crystal & space group & case & experimental value & method & remark & result \\
\hline
In8Sn2Bi & C2/m & - & - & r2SCAN & - & maximum ρλ over the transport axes 16.6 ×10⁻¹⁶ Ω m² \\
Cs3I9Y2 & P6_3/mmc, #194 & - & - & r2SCAN+rVV10 & has imaginary modes & frequency of the highest phonon mode 204 cm^-1; highest LO phonon frequency at Γ 203 cm^-1 \\
NiNb2O6 & Pbcn & - & volume 11.09 Å³/atom (diffraction) & PBE & - & average volume per atom 11.4 Å^3/atom \\
Mg2O6ScTa & R3, #146 & for T = 300 K & - & r2SCAN & - & frequency at which the normalised accumulated lattice thermal conductivity for 100 nm crystallites reaches 50% 91 cm^-1; frequency at which the normalised accumulated lattice thermal conductivity for 100 nm crystallites reaches 90% 279 cm^-1 \\
La6RhAl2 & P-62m & - & - & r2SCAN & - & shear elastic modulus 17.1 GPa; Young's modulus (Y) 44.3 GPa; Poisson's ratio 0.29; calculated density 6.06 g cm⁻³; modulus of hydrostatic compression 35.6 GPa; elastic anisotropy index Aᵁ 0.19 \\
FeTaZr & Amm2, #38 & - & - & r2SCAN & - & density of states at the Fermi energy including spin-orbit interaction 0.73 per eV per atom; E_coh (SOC) 5.94 eV/atom \\
AsGe2P3Zn2 & C2, #5 & - & - & HSE06 + SOC & - & intrinsic Seebeck coefficient at 900 K -65 μV/K \\
Cd3In2S8Zn2 & F222, #22 & - & - & MS0 & doubtful: it includes the strain energy of another functional's geometry & E_mix (ref. Zn5In2S8 and Cd5In2S8, both I-4m2) 6.844 meV atom⁻¹ \\
L12 AuCu3 & Pm-3m, #221 & - & C44 66.3 GPa (single crystal) & OFR2 & - & elastic constant C33 205 GPa; elastic constant C44 76.0 GPa; elastic constant C66 76.0 GPa \\
ErPtSb & F-43m, #216 & - & - & LDA & - & total magnetic moment per atom 0.94 μB per atom \\
CeK2S6Sc2 & C2/m, #12 & - & - & r2SCAN+rVV10 & - & potassium electric field gradient (V_zz) -2.05 ×10²¹ V/m²; EFG asymmetry (K) 0.03; magnitude of the K quadrupole coupling constant 2.99 MHz; highest nuclear quadrupole resonance frequency of potassium 1.50 MHz; cerium electric field gradient (V_zz) 8.07 ×10²¹ V/m²; EFG asymmetry (Ce) 0.01 \\
MgRh6As4 & P-6m2 & (11-20) surface, ending in RhAs over Rh & - & r2SCAN & - & outward displacement of the outermost Rh atoms relative to the slab centre -0.27 angstrom; outward displacement of the outermost As atoms relative to the slab centre -0.02 angstrom \\
NiSi2(111) (Fm-3m)/BaSi2O5(100) (Pnma) interface & - & - & - & r2SCAN+rVV10 & - & closest atomic contact across the interface 3.37 angstrom; interface dipole potential step ΔV 0.58 eV \\
EuHfO12S3 & R3c, #161 & - & - & r2SCAN & - & average Bader charge of Eu 1.76 e; average Bader charge of Hf 2.84 e; average Bader charge of S 4.13 e; average Bader charge of O -1.41 e \\
Sc3AlO6 & Cmc21 & - & - & r2SCAN & - & aluminum electric field gradient (V_zz) -1.79 ×10²¹ V/m²; EFG asymmetry (Al) 0.34; magnitude of the Al quadrupole coupling constant 6.34 MHz; highest nuclear quadrupole resonance frequency of aluminum 1.86 MHz \\
NaHoSe2 & R-3m & electrons & - & r2SCAN + SOC & - & S (300 K, doping 1e+18 cm⁻³) -527 μV/K; S (300 K, doping 1e+19 cm⁻³) -330 μV/K; S (300 K, doping 1e+20 cm⁻³) -149 μV/K; S (300 K, doping 1e+21 cm⁻³) -41 μV/K \\